Calculated properties

- Ni3CdN (Pm-3m), +3% biaxial strain in the (001) plane, other dimensions held: PBEsol density of states within about 0.2 eV of the Fermi level 0.709 states/eV per atom, Drude plasma energy (mean over directions) 3.210 eV, Drude plasma energy (in the basal plane) 3.155 eV, Drude plasma energy (along c) 3.317 eV, resistivity times mean free path, ρλ (mean over directions) 14.39 10⁻¹⁶ Ω m², resistivity times mean free path, ρλ (in the basal plane) 15.19 10⁻¹⁶ Ω m²
- Al<sub>2</sub>NP (P-4m2): LDA longitudinal speed of sound in a polycrystal 8.625 km/s, transverse speed of sound in a polycrystal 4.634 km/s, elastic Debye temperature 631.8 K
- Cd<sub>3</sub>Mg<sub>2</sub>O (R-3m), NM calculation: r²SCAN formation energy -0.82 eV/atom
- 3C-carborundum (F-43m): PBEsol (remark: without LO-TO splitting) highest zone-center phonon 789 cm-1 [measured: highest zone-centre phonon = 797.5 cm⁻¹ (3C (zinc blende), 292 K, FTIR reflectance)]
- CGd<sub>2</sub>Ir<sub>6</sub> (Fm-3m): r²SCAN (remark: the magnetic order is undecided) largest atomic moment 7.00 μB, magnetisation 0.00 T, size of the spin polarisation at Fermi level 0.0 %, lead of parallel spins over the best other order -4 meV per magnetic atom
- CoTe<sub>2</sub> (cobalt ditelluride), 2D sheet: MS2 density of states within about 0.2 eV of the Fermi level 0.425 states/eV per atom
- CuGaSe2 (R-3m): MACE-MPA-0 (machine-learned potential) volume 23.4 Å³/atom [measured: CuGaSe2 (I-42d): volume = 21.76 Å³/atom (293 K, diffraction)]
- VCo5Pt2 (Amm2), compare: mixture: PBEsol band gap in PBEsol 0.00 eV
- zinc-blende gallium monoarsenide, at 2 GPa: PET-OMat-S+D3(BJ) (machine-learned potential) mean lattice thermal conductivity at 300 K 36.68 W/(m K), mean lattice thermal conductivity at 300 K with a single isotope of each element 37.51 W/(m K) [measured: GaAs (F-43m) at ambient pressure: thermal conductivity = 0.48 W/(cm K) (rounded guide value)]
- TiRuPtSi₂ (I4̄m2, No. 119), on the lattice of ZrRuPtSi2: PBEsol lowest optical phonon at the zone centre (negative if imaginary) 69.23 cm⁻¹
- ordered Mg<sub>0.5</sub>Zn<sub>0.5</sub>Se (P3m1), (0001) biaxial strain, ε = +2%: PBEsol lattice constant a 4.167 Å, lattice constant c 6.607 Å, density 4.138 g/cm³, mean distance to the nearest neighbour 2.491 Å, shortest distance from Zn to its first shell of neighbours 2.450 Å, longest distance from Zn to its first shell of neighbours 2.514 Å
- AuNaSe (Cmcm): r2SCAN+rVV10 density 6.91 g/cm³, energy above competing phases 27 meV/atom, cohesive energy 3.22 eV/atom
- InN<sub>5</sub>Sc<sub>2</sub>Y<sub>2</sub> (I4/mmm), -2.4% biaxial strain parallel to (001), zero out-of-plane strain: PBE calculated band gap 0.15 eV
- ZrGe<sub>2</sub> (zirconium digermanide) (Cmcm): BEEF-vdW volume 18.6 Å³/atom [measured: volume = 17.78 Å³/atom (diffraction)]
- Cu2Sb-type dimanganese arsenide: PBE density 7.42 g/cm³, energy above competing phases 3 meV/atom, cohesive energy 3.77 eV/atom, states at Fermi level 0.63 per eV per atom
- o-silicon monophosphide, 2D sheet, number of layers: 2: MACE-MPA-0+D3(BJ) (machine-learned potential) cleavage energy 0.49 J/m2